Simulation summary

delafossite AlCuO₂ [R-3m], P = 6 GPa; PET-OMAD-S (machine-learned potential); entropy at 298.15 K 64.68 J/(mol K); vs measured: AlCuO2 (R-3m) at ambient pressure: standard entropy = 16 cal/(mol K) (298 K)
BeF₄Fe [I4₁/amd]; a learned potential, harmonic, on a structure that the potential relaxed and DFT didn't; ratio of the lowest phonon gap's upper edge to its lower (1 if there is no gap) by a learned potential 1.07; zero-point energy by a learned potential 67.6 meV per atom; vibrational entropy at 298 K by a learned potential 123.0 J/(mol K)
K2NiF4-type AlCaNdO₄ [I4mm]; PBEsol, quasi-harmonic to first order, at constant pressure; heat capacity at constant pressure at 300 K by PBEsol 139.3 J/(mol K)
BaGaHSi [P3m1]; GGA-PBEsol; entropy at 298.15 K 107.60 J/(mol K)
YAg [R-3m]; PET-OMAD-S (machine-learned potential); mean linear thermal expansion coefficient at 300 K 16.34 10⁻⁶/K; mean Grüneisen parameter at 300 K 1.879; heat capacity at constant pressure at 300 K 50.22 J/(mol K); entropy at 298.15 K 91.92 J/(mol K)
Co4Be3B [Im-3m], element: B; PBEsol, harmonic; ratio of the lowest phonon gap's upper edge to its lower (1 if there is no gap) by PBEsol 1.12; zero-point energy by PBEsol 67.2 meV per atom; vibrational entropy at 298 K by PBEsol 139.2 J/(mol K); harmonic heat capacity at 298 K by PBEsol 152.8 J/(mol K); mean frequency of B's vibrations by PBEsol 358 cm⁻¹; root-mean-square displacement of B along one axis at 298 K by PBEsol 0.090 Å
B3 BeS; PET-OMAD-S (machine-learned potential); mean linear thermal expansion coefficient at 300 K 5.721 10⁻⁶/K; mean Grüneisen parameter at 300 K 0.750; heat capacity at constant pressure at 300 K 36.36 J/(mol K); entropy at 298.15 K 30.64 J/(mol K); vs measured: heat capacity = 34 J/(mol K) (298 K), standard entropy = 34 J/(mol K) (cubic)
zinc-blende GaAs [F-43m], at 2 GPa; PET-OMAD-S (machine-learned potential); mean linear thermal expansion coefficient at 300 K 5.093 10⁻⁶/K; mean Grüneisen parameter at 300 K 0.642; heat capacity at constant pressure at 300 K 46.58 J/(mol K); entropy at 298.15 K 66.74 J/(mol K); vs measured: GaAs (F-43m) at ambient pressure: Grüneisen parameter = 0.72 (298 K), standard entropy = 64.2 J/(mol K) (298.15 K, evaluated compilation); GaAs (zincblende, F-43m) at ambient pressure: linear thermal expansion coefficient = 5.9 10⁻⁶/K (300 K), heat capacity = 50.6 J/(mol K) (300 K)
B3 AlP; PET-OMAD-S (machine-learned potential); mean linear thermal expansion coefficient at 300 K 2.756 10⁻⁶/K; mean Grüneisen parameter at 300 K 0.408; heat capacity at constant pressure at 300 K 41.48 J/(mol K); entropy at 298.15 K 43.20 J/(mol K); vs measured: linear thermal expansion coefficient = 4.5 10⁻⁶/K (zinc blende), heat capacity = 42 J/(mol K) (298 K), standard entropy = 47.3 J/(mol K) (zincblende, 298.15 K)
CdHgTe₂ [P-4m2]; GGA-PBEsol; lowest optical phonon at the zone centre (negative if imaginary) 25.57 cm⁻¹; mean Grüneisen parameter at 300 K 0.573; heat capacity at constant pressure at 300 K 98.00 J/(mol K); entropy at 298.15 K 201.56 J/(mol K)
B₂BaO₆Zr [R-3]; PBEsol, quasi-harmonic to first order, at constant pressure; heat capacity at constant pressure at 300 K by PBEsol 167 J/(mol K)
Ti [P6/mmm]; GGA-PBEsol; entropy at 298.15 K 30.09 J/(mol K); vs measured: Ti (α, P63/mmc): standard entropy = 30.67 J/(mol K) (298 K)